Compound & Space group & System & Functional & Remark & Result & experiment \\
\hline
rhombohedral MgFe$_{2}$PdO$_{6}$ & R3 & - & r²SCAN+U and HSE06 & signs depend on the cell's orientation & piezoelectric tensor component e$_{11}$ -0.21 C/m2; piezoelectric tensor component e$_{14}$ -0.03 C/m2; piezoelectric tensor component e$_{15}$ 0.00 C/m2; piezoelectric tensor component e$_{22}$ 0.02 C/m2; piezoelectric tensor component e$_{31}$ -0.27 C/m2; piezoelectric tensor component e$_{33}$ 0.29 C/m2 & - \\
Ba2Ni7F18 & P-1 & - & HSE & - & largest sphere-integrated Ni moment magnitude 1.76 Bohr magnetons & - \\
MgHf6N8 & Fm-3m & - & r²SCAN & - & minimum plasma frequency over polarization directions 5.34 eV; second-largest principal plasma energy ħω_p as a fraction of the largest 1; fraction of incident solar radiation absorbed by a flat surface 47 %; light transmittance τ$_{v}$ of a layer of thickness 10 nm under daylight illumination 90 %; Q$_{LSP}$ (−ε′/ε″) at 633 nm 0.00; reflectivity at 633 nm 3 % & - \\
monoclinic SiGe$_{5}$O$_{12}$ & Cm & - & G0W0+BSE & - & binding energy of the lowest Q = 0 exciton 0.900 eV; refractive index at 589 nm including excitonic effects 1.635 & - \\
ilmenite-type silver antimonate & - & - & r²SCAN & - & high-frequency dielectric constant 4.44; wavenumber of the lowest optical phonon at the Γ point 73 1/cm; highest phonon frequency at Γ with the non-analytical term correction 648 1/cm & - \\
FeCo3 & I4/mmm & neutral O interstitial, 32-atom cell & r²SCAN & - & DOS within ~0.4 eV of E$_{F}$ 0.714 states/eV per atom; spin polarization near E$_{F}$ -63.46 %; highest spin moment of any atom 2.930 Bohr magnetons & - \\
orthorhombic Ti$_{5}$FeIr$_{6}$ & Immm & - & r²SCAN & - & EFG V$_{zz}$ (Fe) 5.25 ×10²¹ V/m²; η of the EFG at Fe 0.09 & - \\
luzonite Ga$_{3}$AlAs$_{4}$ & P-43m & Mg-on-Al substitution & DD-RSH-CAM & - & (0/-1) defect level above the top of the valence band 0.04 eV; (0/-1) defect level below the bottom of the conduction band 1.80 eV & - \\
RuI3 & P-31m & sheet, 1 layer & rVV10 & - & cleavage energy 0.34 J m-2 & - \\
trigonal GeSi$_{2}$ & P-3m1 & under biaxial strain of +3% in the (0001) plane & GGA-PBEsol & - & volume per atom 21.8 Å³ per atom & - \\
monoclinic BaSe$_{2}$O$_{5}$ (barium diselenite) & P2$_{1}$/c & - & r²SCAN & - & root-mean-square displacement of Ba along one axis at 0 K 0.040 Å; root-mean-square displacement of Se along one axis at 0 K 0.042 Å; root-mean-square displacement of O along one axis at 0 K 0.068 Å & - \\
Hg4SSe2Te & P4/mmm & on the lattice of Pb4SSe2Te & GGA-PBEsol & - & DOS within ~0.2 eV of E$_{F}$ 0.712 states/eV per atom & - \\
triclinic Ca$_{4}$MgAl$_{2}$Si$_{3}$O$_{14}$ & P1 & mobile holes (h⁺) & r²SCAN with spin–orbit coupling & The holes are so heavy that they may hop rather than move in bands, which the calculation assumes & largest ratio of power factor to scattering time at room temperature 7.8 ×10¹⁰ W/(m K² s); largest ratio of power factor to scattering time at 600 K 8.7 ×10¹⁰ W/(m K² s); largest ratio of power factor to scattering time at 900 K 8.9 ×10¹⁰ W/(m K² s) & - \\
rhombohedral Li$_{2}$AgBiBr$_{6}$ & R3 & - & PET-MAD-S 1.6+D3(BJ) (machine-learned potential) & - & Voigt–Reuss–Hill shear modulus 9.03 GPa; VRH Young's modulus 24.30 GPa; elastic tensor component C$_{11}$ 39.84 GPa; elastic tensor component C$_{12}$ 21.06 GPa; elastic tensor component C$_{13}$ 19.16 GPa; elastic tensor component C$_{33}$ 38.75 GPa & - \\
rhombohedral Sn$_{3}$As$_{2}$Te$_{2}$S$_{4}$ & R-3m & n-type conduction & r²SCAN with spin–orbit coupling & The undoped crystal's own electrons and holes change the coefficient by 10 μV/K or more up to 10¹⁸ per cm³ at 300 K, up to 10¹⁹ at 600 K and up to 10²⁰ at 900 K, and the second set's often at heavier doping and lower temperature too. Those values, of which some even have their sign reversed, hang on the gap, and on giving electrons and holes the same relaxation time. r2SCAN usually makes a gap too narrow. HSE06 gives these bands a gap of 0.18 eV & Seebeck coefficient at 600 K and a carrier concentration of 1e+18 cm⁻³ 88 μV/K; Seebeck coefficient at 600 K and a carrier concentration of 1e+20 cm⁻³ -137 μV/K; Seebeck coefficient at 600 K and a carrier concentration of 1e+21 cm⁻³ -74 μV/K & - \\
cubic TiMnRuSb & F-43m & - & r²SCAN & - & volume per atom 14.5 Å³ per atom & - \\
alpha-lithium nitride & - & under biaxial strain of -1% in the (0001) plane & r²SCAN & - & volume per atom 10.7 Å³ per atom & unstrained Li3N (P6/mmm): volume = 11.36 Å³/atom (diffraction) \\
calcite-type indium orthoborate & - & temp. 600 K & r²SCAN & - & phonon frequency below which 50% of the heat is carried 91 1/cm; phonon frequency below which 90% of the heat is carried 194 1/cm & - \\
monoclinic SnF$_{2}$ (tin(II) fluoride) & C2/m & - & r²SCAN+rVV10 shifted to the HSE06 gap & - & direct absorption onset at α = 1 μm⁻¹ 4.38 eV; calculated E$_{onset}$ − E$_{g}$ 0.21 eV; direct absorption onset at α = 10 μm⁻¹ 4.52 eV; direct absorption coefficient at 589 nm 0.00 per μm; ideal PCE at 0.5 μm absorber thickness (direct transitions only) 0.0 % & - \\
orthorhombic SrCaSn (001)/cubic iron disulfide (100) heterostructure & - & - & r²SCAN+rVV10 with HSE06 band edges & - & VBO (SrCaSn − FeS$_{2}$) 1.63 eV; CBO (SrCaSn − FeS$_{2}$) 0.00542 eV & - \\
tetragonal KBr$_{2}$F & P4/mmm & - & HSE & - & calculated min. direct gap 2.65 eV; calculated band gap with SOC 2.46 eV & - \\
orthorhombic La$_{4}$PdPt$_{3}$P$_{2}$As$_{2}$O$_{4}$ & Fmm2 & - & MS-B86bl & doubtful: it includes the strain energy of another functional's geometry & formation energy from the elements -1.91 eV/atom & - \\
HfSiO4 & I41/amd & neutral O vacancy & r²SCAN & - & total magnetic moment change ΔM upon vacancy formation 0.00 Bohr magnetons & - \\
rhombohedral Pt$_{2}$GaSi$_{3}$ & R3m & (01-12) face & r²SCAN & - & surface energy per unit area 0.95 J m-2 & - \\
orthorhombic platinum silicide (011)/trigonal CaMg$_{2}$Sb$_{2}$ (10-11) interface & - & - & r²SCAN+rVV10 & this method failed a lab check: work of separation & W$_{sep}$ 1.18 J m-2 & - \\
CdZnSi2As4 & I-4 & - & r²SCAN & - & ordinary refractive index 3.356; refractive index n$_{c}$ (E ∥ c) 3.375 & - \\
triclinic CrVMoO$_{7}$ & P-1 & (010) face, outermost layer O, subsurface CrO$_{2}$ & r²SCAN+U & - & O surface-atom displacement along the outward normal, referenced to the slab center -0.15 Å & - \\
SrSi(BO3)2 & R-3 & - & r²SCAN & - & energy above hull (E$_{hull}$) 85 meV atom⁻¹; cohesive energy 6.48 eV/atom; density ρ 3.81 g cm⁻³ & - \\
hexagonal W$_{3}$ZrS$_{8}$ & P-6m2 & - & LDA (VWN) & - & DOS within ~0.4 eV of E$_{F}$ 0.145 states/eV per atom & - \\
Y6PdTe2 & Pnma & - & r²SCAN+rVV10 & - & magnetic polarization J 0.012 T; degree of spin polarisation at the Fermi energy 5 % & - \\
half-Heusler TmNiSb (100)/cubic strontium titanate (100) heterostructure & - & - & r²SCAN+rVV10 with HSE06 band edges & 4f levels left out & VBO (TmNiSb − SrTiO$_{3}$) 3.28 eV; CBO (TmNiSb − SrTiO$_{3}$) 0.326 eV & - \\
monoclinic La$_{6}$AsP$_{2}$S$_{3}$ & C2/m & - & r²SCAN+rVV10 & - & EFG V$_{zz}$ (As) 1.20 ×10²¹ V/m²; η of the EFG at As 0.05; abs(C$_{Q}$) for As 8.99 MHz; highest-frequency As NQR line 4.50 MHz; EFG V$_{zz}$ (P) 0.49 ×10²¹ V/m²; η of the EFG at P 0.03 & - \\